At the r²SCAN level, a substitutional Zn impurity at the Sn site in Pd₆AlSn₂ (space group P6̄2m, #189) (25% Zn-doped) shows a lattice constant a of 7.148 angstrom, a unit cell dimension c of 3.204 angstrom, an average of the 9 shortest interatomic distances from the doping site of 2.674 angstrom and a ΔV_atom/V_atom of -3.286 %.
According to HSE06, SmCuPb (space group P63mc) has an intrinsic a-axis thermopower at 300 K of -12 μV K⁻¹, an intrinsic a-axis thermopower at 600 K of -20 μV K⁻¹, an intrinsic a-axis thermopower at 900 K of -24 μV K⁻¹, a Sc (undoped, 300 K) of -17 μV K⁻¹, a Sc (undoped, 600 K) of -32 μV K⁻¹ and a Sc (undoped, 900 K) of -42 μV K⁻¹.
According to GGA-PBEsol, Ga4AlP4As (space group Imm2) (-1.6% biaxial strain in the (010) plane) has a lowest zone-center optical phonon frequency (negative if imaginary) of 66.72 cm-1.
According to r2SCAN+rVV10 shifted to the HSE06 gap, Na2Zn2(C2O4)3·2H2O (space group P21/c) has a long-wavelength refractive index of 1.58, an electronic part of the relative permittivity (εel) of 2.50, a n(589 nm) of 1.60, a long-wavelength refractive-index anisotropy of 0.131, a Δn(589 nm) of 0.138 and a Vd of 53.
At the HSE06 level, Ti on Mo's site next to a vacancy of S in 2H-MoS2 (space group P63/mmc) (remark: shallow levels aren't counted) shows a maximum stable defect charge q of 0 e and a most negative thermodynamically stable charge state of -2 e.
According to r²SCAN, RbSrBr₃ (space group Cmcm, #63) has a modulus of rigidity of 8 GPa and a modulus of elasticity in tension of 20 GPa.
At the r²SCAN level, Sc₂O₃ (scandium sesquioxide) (space group R3̄c, #167) (treated as non-magnetic) shows a formation energy from the elements of -3.8 eV atom⁻¹. When Sc2O3 (Ia-3) is measured, the formation enthalpy is -1870 kJ/mol.
According to r²SCAN, Li5N (space group Pmma) has a total magnetic moment per atom of 0.0 μ_B/atom.
According to HSE06, BaSnO3 (space group R-3m) has a calculated energy gap of 4.0 eV. Measurements on BaSnO3 (perovskite, Pm-3m) find a band gap of 3.1 eV.
According to r2SCAN+U, BiFeO₃ (bismuth iron oxide) (space group R3̄, #148) has a mean atomic volume of 16 Å3/atom. Experiment gives BiFeO3 (R3c) a volume of 12.48 Å³/atom (diffraction).
According to r²SCAN, SrZnV₂O₇ (space group P2₁/c, #14) has an electron–LO-phonon coupling constant αe of 4.77, a polaronic binding energy of a conduction electron of 279 meV, a m*_pol (electron) of 12 m_e, a hole–LO-phonon Fröhlich coupling αh of 7.05 and a ⟨ħω_LO⟩ of 54 meV.
At the HSE06 level, a neutral Cl interstitial in RbScIn2Cl6 (space group R3) (30-atom cell, from the pure elements) (remark: doubtful: it includes the strain energy of another functional's geometry) shows an energy of formation of -0.1 eV.
At the PET-OMat-S (machine-learned potential) level, Mn₃Pt₂ (space group P4/mmm, #123) (+1% [100] uniaxial strain) (remark: not the ground state) shows a lowest zone-center optical phonon frequency (negative if imaginary) of 43.38 cm-1.
At the r2SCAN with spin–orbit coupling level, negative charge carriers (e⁻) in Na₂CrO₄ (sodium chromate(VI)) (space group Cmcm, #63) shows a largest ratio of power factor to scattering time at 300 K of 13 ×10¹⁰ W/(m K² s), a largest ratio of power factor to scattering time at 600 K of 19 ×10¹⁰ W/(m K² s) and a largest ratio of power factor to scattering time at 900 K of 18 ×10¹⁰ W/(m K² s).
According to r2SCAN+rVV10, Zr(IO₃)₄ (space group P4/n, #85) has an unsigned quadrupole coupling constant (QCC) of I of 926 MHz and a highest zero-field quadrupole resonance frequency of the I nuclei of 275 MHz.
At the r²SCAN level, ZrTiZn₂ (space group P4/mmm, #123) shows an optical absorption per unit volume of a small spherical particle in water between 400 and 700 nm of 15 μm²/μm³ and an optical absorption per unit volume of a small spherical particle in water between 700 and 1350 nm of 4.2 μm²/μm³.
According to r2SCAN+rVV10, CaBr₂(100) on top of ZnAl₂S₄(100) has an ideal work of separation (W_sep) of 0.80 J/m², a shortest interfacial contact distance of 2.41 angstrom and an interfacial dipole of -0.20 eV.
At the r²SCAN level, rhombohedral C3S (space group R3m, #160) shows an rms vibrational amplitude of calcium along a single axis at T = 0 K of 0.047 angstrom, an rms vibrational amplitude of silicon along a single axis at T = 0 K of 0.041 angstrom and an rms vibrational amplitude of oxygen along a single axis at T = 0 K of 0.060 angstrom.
At the r2SCAN+DMFT at 600 K with a fixed double counting, paramagnetic level, CrV3O6 (space group P1) (double counting: fixed, bands: r2scan, kelvin: 600) shows a charge gap of the paramagnetic DMFT solution of 0.0 eV, a largest long-time local moment (z component, paramagnetic DMFT) of 2.83 Bohr magnetons and a max. local √⟨m_z²⟩ (DMFT) of 3.01 Bohr magnetons.
At the r²SCAN level, Sr₂AgAu₄Zn₃ (space group P4̄m2, #115) shows a (ρλ)_max (worst transport axis) of 19.5 ×10⁻¹⁶ Ω m².
At the r2SCAN with HSE06 band edges level, Al vacancy in Cu2InAlSe4 (space group I-42m) (remark: further charges may be stable) shows a number of unpaired electrons per defect of charge 0 of 3, a number of unpaired electrons per defect of charge -2 of 1 and a number of unpaired electrons per defect of charge -3 of 0.00.
At the r²SCAN level, Cs₃CaHg₂F₉ (space group P3̄m1, #164) shows a principal EFG component Vzz at the Ca site of 0.115 ×10²¹ V/m², a Ca quadrupolar asymmetry parameter ηQ of 0.00, an unsigned quadrupole coupling constant (QCC) of Ca of 0.114 MHz and a highest zero-field quadrupole resonance frequency of the Ca nuclei of 0.024 MHz.
According to r²SCAN, MgPdAg₂ (space group P4/mmm, #123) has a formation energy from the elements of -0.3 eV atom⁻¹.
At the r²SCAN level, Zr₂Pd₂Zn (space group P4/mbm, #127) shows an ε″ (interband, 0.5 eV) of 69, an ε″ (interband, 0.75 eV) of 55, an ε″ (interband, 1 eV) of 45, an ε″ (interband, 1.25 eV) of 30, an ε″ (interband, 1.5 eV) of 25 and an ε″ (interband, 2 eV) of 17.